Within DFT-r2SCAN, CaPdRhY [#99] is found to have a colour CIELAB (L*) of 80, a colour CIELAB (a*) of 2, a colour CIELAB (b*) of 14 and a colour CIELAB (C*) of 15.

In experiments on PbO2 (P42/mnm), the volume is 13.88 Å³/atom (diffraction). Within DFT-r2SCAN, pyrite-type lead dioxide is found to have a volume of 12.9 Å³ per atom.

Within Boltzmann equation in r2SCAN+U, Ca₃Cu₂O₅ [#71] is found to have a share of the lattice thermal conductivity that is tunnelling between modes at 300 K by the Boltzmann equation in r2SCAN+U of 8.01 % and a mean width of the phonons, as a share of their frequency, at 300 K by the Boltzmann equation in r2SCAN+U of 2.59 %.

Within DFT-PBEsol, AsBa₄BiMg₂Sb₂ [#6] is found to have a lowest optical phonon at the zone centre (negative if imaginary) of 43.87 cm⁻¹.

Experiment gives NaHF2 (R-3m) a refractive index of 1.331 (at 589 nm, greatest principal value). Within DFT-r2SCAN, NaHF2 [R-3m] is found to have an electronic permittivity of 1.69, an ionic permittivity of 3.49, a refractive index of 1.30, a birefringence of 0.072, a reflectance below the gap of 0.017 and an electronic polarisability of 2.08 Å³ per formula unit.

CrFeHf [#74] was studied in DFT-r2SCAN, where its absorption of a small sphere in water (400 to 700 nm) equals 11 μm²/μm³ and its absorption of a small sphere in water (700 to 1350 nm) equals 3.5 μm²/μm³.

CHgTa₂ [#164] was studied in DFT-r2SCAN, where its shear modulus equals 80 GPa and its Young's modulus equals 210 GPa.

MgAu2Al [P4/mmm] was studied in DFT-r2SCAN, where its field gradient Vzz (Mg) equals 0.04 ×10²¹ V/m², its field gradient Vzz (Al) equals -0.05 ×10²¹ V/m², its field gradient's asymmetry (Al) equals 0.00, its quadrupole coupling size (Al) equals 0.177 MHz and its highest NQR line (Al) equals 0.053 MHz.

Within DFT-r2SCAN, BBe₄PS₄(11-20) surface [#160] is found to have a surface ionization energy of 5.40 eV.

Holes in the valence band of ordered Mg₀.₁₂₅Zn₀.₈₇₅O [#8] was studied in HSE06 + SOC, where its Seebeck coefficient at 900 K (doping 1e+18 per cm³) equals 808 μV/K, its Seebeck coefficient at 900 K (doping 1e+19 per cm³) equals 610 μV/K, its Seebeck coefficient at 900 K (doping 1e+20 per cm³) equals 412 μV/K and its Seebeck coefficient at 900 K (doping 1e+21 per cm³) equals 221 μV/K.

Br₆Fr₂W [#225] was studied in DFT-HSE06, where its theoretical band gap equals 1.30 eV.

Within r2SCAN+rVV10, Rb₂Se₂Zn [#72] is found to have an electrons per atom (filled shells, Rb 4p) of 6.0, a band centre from the valence band top (filled shells, Rb 4p) of -10.58 eV, an electrons per atom (filled shells, Zn 3d) of 10, a band centre from the valence band top (filled shells, Zn 3d) of -5.88 eV, an electrons per atom (filled shells, Se 4p) of 5.3 and a band centre from the valence band top (filled shells, Se 4p) of -1.16 eV.